Within GW (G0W0@r2SCAN), Mo3S8W (space group P-6m2) is found to have a calculated minimum direct band gap of 2.00 eV, a quasiparticle weight at the valence band maximum of 0.75, a renormalisation factor Z at the conduction-band minimum of 0.74, a calculated fundamental gap including spin–orbit effects of 1.41 eV and a calculated lowest direct energy gap with spin–orbit effects of 1.77 eV.

Ce2CsSe5 (space group Cmcm) was studied in r2SCAN+rVV10, where its principal component of the electric field gradient at the cesium site equals 4.36 ×10²¹ V/m², its (Vxx − Vyy)/Vzz at the Cs site equals 0.44, its Cs quadrupolar coupling magnitude equals 0.362 MHz and its highest-frequency Cs NQR line equals 0.076 MHz.

CuHf4Rh3 (space group I4/mmm) was studied in r2SCAN meta-GGA, where its calculated bandgap equals 0.00 eV.

Pt(Ti) in BaO12Sr3Ti4 (space group I4mm) was studied in the study of a defect (r2SCAN, along one configuration coordinate), where its defect luminescence FWHM at 300 K equals 0.54 eV and its Huang-Rhys factor of the defect equals 7.7.

I6NaRb2Rh (space group P-3m1) was studied in DFT-LDA, where its heat of formation equals -1.25 eV atom⁻¹.

Al6Mn6Y (space group Imm2) was studied in r2SCAN meta-GGA, where its plasma frequency ωp equals 1.76 eV, its √⟨v_F²⟩ equals 1.97 ×10⁵ m/s, its figure of merit ρ0λ equals 35.2 ×10⁻¹⁶ Ω m², its minimum unscreened plasma frequency equals 1.65 eV, its maximum plasma frequency equals 1.92 eV and its resistivity–mean free path product along the best axis equals 29.4 ×10⁻¹⁶ Ω m².

tungsten trioxide (WO3) (space group P2_1/c) (calculated at 300 K) was studied in r2SCAN meta-GGA, where its 50% quantile of the κL-weighted phonon frequency distribution equals 85 cm-1 and its 90% quantile of the κL-weighted phonon frequency distribution equals 277 cm-1.

AlPS3Se (space group P1) was studied in DFT-LDA, where its mean high-frequency relative permittivity equals 5.583 and its direction-averaged n(0) equals 2.363.

Within r2SCAN meta-GGA, CaMg30NbO32 (space group P4/mmm) is found to have a convex hull distance ΔE_hull of 69 meV atom⁻¹, a crystal binding energy relative to isolated atoms of 5.25 eV atom⁻¹ and a theoretical density of 3.72 g/cm^3.

chalcopyrite silver aluminum sulfide (space group I-42d) was studied in HSE06+D3, where its calculated bandgap equals 3.29 eV. In the lab, AgAlS2 (I-42d) shows a band gap of 3.19 eV (the energy of the direct band-edge exciton, at 300 K, by thermoreflectance spectroscopy, on a single crystal).

Within r2SCAN meta-GGA, YSc4Zn5 (space group P4/mmm) (remark: metallic, and in good metals electrons carry most of the heat) is found to have a B/G of 1.66, a longitudinal speed of sound of 5.25 km/s, a transverse acoustic velocity of 3.04 km/s, a mean sound speed of 3.37 km/s, a θ_Debye of 374 K and a minimum lattice thermal conductivity of 0.88 W/(m K).

Cu5GaPd6 (space group Cmmm) was studied in r2SCAN meta-GGA, where its reflectance at 450 nm equals 55 %, its reflectance at 550 nm equals 61 %, its reflectance at 633 nm equals 65 % and its reflectance at 650 nm equals 65 %.

Within HSE06 hybrid DFT, the (100) surface of MgNa2Se4Sn (space group I-4) (10.3 Å thick layer) is found to have a calculated min. direct gap of 2.727 eV.

GeLuTi (space group P4/nmm) was studied in r2SCAN meta-GGA, where its ρλ along the worst axis equals 62.3 ×10⁻¹⁶ Ω m² and its spin polarisation of the current equals -7 %.

R-3m B13C2(01-12) on P21/c La2Si2O7(011) was studied in r2SCAN+rVV10, where its shortest interatomic distance across the interface equals 1.47 Å and its potential step due to the interface dipole equals 3.56 eV.

the interface between ZrAl3 and InAlAs2(001) was studied in r2SCAN with HSE06 band edges (remark: this method failed its lab check), where its ΦBn equals 0.22 eV and its ΦBp equals 1.14 eV.

Within r2SCAN+U+rVV10, Tl2Cu(SeO3)2 (space group C2/m) is found to have a NN Se–O separation of 1.69 Å, a NN Cu–O separation of 1.93 Å and a NN Tl–O separation of 2.47 Å.

AuCu4Zn (space group P2_1/m) was studied in r2SCAN meta-GGA, where its interband ε2 averaged over 800–2500 nm equals 22.

Within r2SCAN meta-GGA, La3Pt2Ga3 (space group P-62m) is found to have a N(EF) including spin-orbit coupling of 0.69 per eV per atom.

Within r2SCAN meta-GGA, Al3Sc2W (space group P6_3/mmc) is found to have a principal component of the electric field gradient at the aluminum site of -3.16 ×10²¹ V/m², a (Vxx − Vyy)/Vzz at the Al site of 0.81, an Al quadrupolar coupling magnitude of 11.2 MHz and a highest-frequency Al NQR line of 3.06 MHz.

O7Sc2Ti2 (space group C2/m) was studied in r2SCAN, harmonic, where its minimum optical phonon frequency at q = 0 (r2SCAN, imaginary given as negative) equals 103 cm-1, its r2SCAN maximum zone-center phonon frequency without the nonanalytic correction equals 886 cm-1, its DFT (r2SCAN) frequency of the lowest-lying period-doubling lattice mode (imaginary taken as negative) equals 75 cm-1, its largest imaginary phonon frequency (r2SCAN, given as negative, 0 if none) equals 0 cm-1, its highest r2SCAN phonon frequency equals 995 cm-1 and its mean phonon wavenumber at the r²SCAN level equals 387 cm-1.

Co5Ir (space group P-62m) was studied in r2SCAN meta-GGA, where its average Co Bader charge equals 0.16 e and its average Ir Bader charge equals -0.81 e.

Within derived from AMSET without the carriers' screening of phonons (r2SCAN's bands fitted to HSE06's, with spin-orbit coupling), and from the phonons' Boltzmann equation (r2SCAN+rVV10), AgCuMgSiTe4 (space group I-4) is found to have a dimensionless figure of merit at 600 K, optimized over hole concentration, with the phonon thermal conductivity scaled from 300 K of 0.78.

Within r2SCAN meta-GGA, Rb3EuSi2O7 (space group P63/mmc) is found to have a magnetic moment per atom of 0.46 μ_B/atom.

F6PbRa2 (space group Immm) was studied in r2SCAN meta-GGA, where its conduction-band effective mass along a equals 0.63 m0, its electron effective mass along b equals 0.76 m0 and its effective electron mass in the c direction equals 7.0 m0.

BrCsN (space group P-3m1) was studied in r2SCAN+rVV10, where its energy spacing of the two uppermost valence bands equals 0.00 eV.

MnCmGeO5 (space group P-1) was studied in r2SCAN+U, where its total magnetic moment equals 3 μB per formula unit and its Js equals 0.35 T.

Within r2SCAN+rVV10, Cl5FSnTl2 (space group I4mm) is found to have a calculated bandgap of 3.06 eV.

Within r2SCAN meta-GGA, CuIn3Mg2 (space group Cmcm) is found to have a CIELAB lightness L* of 92, a redness (a*) of 0.00, a b* (CIELAB color) of 1 and a chroma C* of 1.

Ga4O8Si (space group C2/m) was studied in r2SCAN meta-GGA, where its √⟨u_a²⟩ of O at 298 K equals 0.074 Å, its rms displacement u_rms of O along [010] at T = 298 K equals 0.065 Å and its u_rms of O along c at 298 K equals 0.075 Å.

Zr(Hf) in hafnium tetraiodide (HfI4) (space group C2/c) was studied in r2SCAN+rVV10 with HSE06 band edges, where its emission FWHM at 300 K for hole capture in charge state -1 equals 0.33 eV.

AgMo3O6(PO4)2 (space group P21/m) was studied in r2SCAN+U, where its average QTAIM atomic volume of Ag equals 19.2 Å^3, its average QTAIM atomic volume of Mo equals 9.6 Å^3, its average QTAIM atomic volume of P equals 2.7 Å^3 and its average QTAIM atomic volume of O equals 14.5 Å^3.